{"compound": "C16 CuAl2", "experimental value": "shear modulus 41.4 GPa (4.2 K, ultrasonic pulse-echo), Young's modulus 109.9 GPa (theta phase, 4.2 K, pulse-echo-overlap ultrasound), Poisson's ratio 0.34 (4.2 K, ultrasonic pulse-echo), density 4.35 g/cm³, bulk modulus 117 GPa (powder, equation of state fit)", "method": "r2SCAN", "modulus of rigidity (G) [GPa]": 43.7, "Young's modulus E [GPa]": 116, "Poisson ratio (ν)": 0.33, "volumetric mass density [g/cm³]": 4.52, "bulk modulus [GPa]": 115, "A^U": 0.68}
{"compound": "Y2IrPtAl4", "space_group": "Amm2", "method": "r2SCAN", "reflectivity for light of wavelength 450 nm [%]": 46, "reflectivity for light of wavelength 550 nm [%]": 53, "reflectivity for light of wavelength 633 nm [%]": 57, "reflectivity for light of wavelength 650 nm [%]": 58}
{"compound": "SrPd2Al3", "space_group": "Cmcm", "method": "r2SCAN", "imaginary dielectric function ε2 (interband only) at 3 eV": 11, "imaginary dielectric function ε2 (interband only) at 5 eV": 5.8}
{"compound": "K3Mg2Mn4Zn6P9", "space_group": "Cm", "method": "r2SCAN", "K0 [GPa]": 51}
{"compound": "Ti2MnNiGe2", "space_group": "Pmn21", "method": "r2SCAN+rVV10", "K0 [GPa]": 149}
{"compound": "Lu17Al6RuO36", "space_group": "P1", "system": "(001) surface", "method": "r2SCAN", "γ_surf [J/m^2]": 1.5}
{"compound": "Cu2MnSiS4", "space_group": "I-42m", "method": "r2SCAN", "DOS effective mass md* of the conduction band [mₑ]": 5.1, "effective conduction band density of states (300 K) [cm⁻³]": 2.9e+20, "energy offset of the next same-spin conduction band [eV]": 0.15, "hole effective mass mh* [mₑ]": 1.9, "hole density-of-states effective mass [mₑ]": 3.5, "effective density of states in the valence band at room temperature [cm⁻³]": 1.7e+20}
{"compound": "Ga6NP3As2", "space_group": "P1", "system": "neutral As vacancy (site 1 of 2), 24-atom cell", "method": "WC", "calculated HOMO-LUMO gap [eV]": 0.000}
{"compound": "Ti6TaV7S26", "space_group": "P-3", "method": "r2SCAN", "total magnetic moment per atom [Bohr magnetons per atom]": 0.0}
{"compound": "film of Fm-3m Rb2PtCl6(110) on R-3m Ba3As2O8(01-12), fit 2", "method": "r2SCAN+rVV10 with HSE06 band edges", "valence band offset Ev(Rb2PtCl6) − Ev(Ba3As2O8) [eV]": -0.588, "conduction band offset Ec(Rb2PtCl6) − Ec(Ba3As2O8) [eV]": -3.84}
{"compound": "KPtO6I", "space_group": "P312", "system": "+1.5% biaxial strain parallel to (11-20)", "method": "LDA", "calculated minimum direct energy gap [eV]": 1.389}
{"compound": "Fe5Pd2Pt5", "space_group": "C2/m", "method": "r2SCAN", "DOS at EF with SOC [per eV per atom]": 0.59}
{"compound": "Sc2Hf2Zr3", "space_group": "C2/m", "method": "r2SCAN", "electron occupation of the 3d subshell per scandium atom": 1.9, "centroid of the occupied Sc 3d PDOS (EF = 0) [eV]": -1.05, "electron occupation of the 5d subshell per hafnium atom": 3.0, "centroid of the occupied Hf 5d PDOS (EF = 0) [eV]": -1.30, "electron occupation of the 4d subshell per zirconium atom": 3.1, "centroid of the occupied Zr 4d PDOS (EF = 0) [eV]": -1.28}
{"compound": "Nb6RhC4", "space_group": "Cmcm", "method": "r2SCAN", "average volume of niobium atoms by Bader partitioning [Å3]": 12.5, "average volume of rhodium atoms by Bader partitioning [Å3]": 21.3, "average volume of carbon atoms by Bader partitioning [Å3]": 11.7}
{"compound": "In2O3-SnO2-ZnO glass (molar ratio 47.1:45.6:7.4)", "method": "r2SCAN+rVV10", "remark": "a learned potential made the glass", "gravimetric density [g/cm³]": 6.737, "elastic modulus [GPa]": 106.682, "average cation coordination number": 5.698, "mean nearest-neighbour bond distance [Å]": 2.127, "energy of formation [eV per atom]": -1.762}
{"compound": "K5EuMo4O16", "space_group": "P2/m", "method": "r2SCAN shifted to the HSE06 gap", "long-wavelength refractive index": 1.79, "high-frequency dielectric constant ε∞": 3.20, "refractive index at 589 nm": 1.82, "double refraction at long wavelengths": 0.035, "birefringence Δn at 589 nm": 0.038, "Vd": 34}
{"compound": "BaCaTaN3", "space_group": "P21/c", "method": "HSE06", "calculated lowest direct bandgap [eV]": 3.40}
{"compound": "BaAlOsO6", "space_group": "P312", "method": "r2SCAN", "convex hull distance ΔE_hull [meV/atom]": 21, "E_coh [eV per atom]": 5.63, "volumetric mass density [g/cm³]": 5.88, "energy of formation including the spin-orbit interaction [eV per atom]": -2.210}
{"compound": "Sr3P14", "space_group": "P21/c", "method": "r2SCAN", "average frequency weighted by the Sr partial VDOS [1/cm]": 86, "average frequency weighted by the P partial VDOS [1/cm]": 277}
{"compound": "In2S3", "space_group": "Cmc21", "system": "sheet, 2 layers", "method": "PET-OMat-S+D3(BJ) (machine-learned potential)", "energy of cleavage [J/m^2]": 0.3}
{"compound": "LiSc(BH4)4", "space_group": "Ccc2", "method": "r2SCAN", "volumetric mass density [g/cm³]": 0.89}
{"compound": "Ti in Al at 450 K", "method": "r2SCAN", "misfit volume ΔV [Å3]": 0.867}
{"compound": "BaAl2Te4", "space_group": "I422", "method": "r2SCAN+rVV10", "modulus of rigidity (G) [GPa]": 16.9, "Young's modulus E [GPa]": 42.0, "Poisson ratio (ν)": 0.24, "volumetric mass density [g/cm³]": 4.74, "bulk modulus [GPa]": 26.4, "A^U": 0.37}
{"compound": "La2PbI2", "space_group": "P-3m1", "system": "sheet, 2 layers", "method": "HISS+SOC", "CBM depth below vacuum [eV]": 4.1}